Calculated properties

Te-I by r2SCAN0 → computed band gap 2.0 eV; vs observed: band gap 0.33 eV
Au$_{3}$PtLa$_{2}$ (Pmm2, no. 25) by DFT-r2SCAN → mean Bader basin volume (La) 21.3 Å³, mean Bader basin volume (Pt) 25.2 Å³, mean Bader basin volume (Au) 25.7 Å³
Mn7Pd9 (I4/mmm), at 300 K by DFT-r2SCAN (remark: metallic, and in good metals electrons carry most of the heat; the lattice part leaves out scattering by electrons, so may be too high) → electronic thermal conductivity by Wiedemann Franz at 300 K (PBEsol) 56 W/(m K), lattice thermal conductivity 5.7 W/(m K), isotopically pure lattice thermal conductivity 5.8 W/(m K), lattice thermal conductivity in 100 nm grains 4.3 W/(m K), lattice thermal diffusivity 2.1 mm²/s, isochoric heat capacity 2.67 MJ/(m³ K), heat capacity weighted anharmonic linewidth percent of frequency 1.2
MgPb$_{3}$S$_{4}$ (P4/mmm, no. 123), (001) in-plane biaxial strain of +3% by DFT-r2SCAN → mean electron mass 0.19 m_e
Ge$_{14}$Se$_{15}$Te$_{71}$ glass by r2SCAN with HSE06's shift (remark: a learned potential made the glass; this method failed a lab check: Tauc gap, between like materials) → computed Tauc gap 0.705 eV
Al$_{2}$TaTi$_{5}$ (Pbam, no. 55) by DFT-r2SCAN → mean Bader charge (Ti) 0.63 e, mean Bader charge (Ta) -1.21 e, mean Bader charge (Al) -0.97 e
AlPt$_{2}$CaSi (I-4m2, no. 119) by DFT-r2SCAN → energy of formation -1.0 eV/atom
GaMg$_{2}$AgS$_{4}$ (I-42m, no. 121) by DFT-r2SCAN → field gradient Vzz (Ga) -0.69 ×10²¹ V/m², field gradient's asymmetry (Ga) 0.00, quadrupole coupling size (Ga) 2.87 MHz, highest NQR line (Ga) 1.44 MHz, field gradient Vzz (S) 7.56 ×10²¹ V/m², field gradient's asymmetry (S) 0.08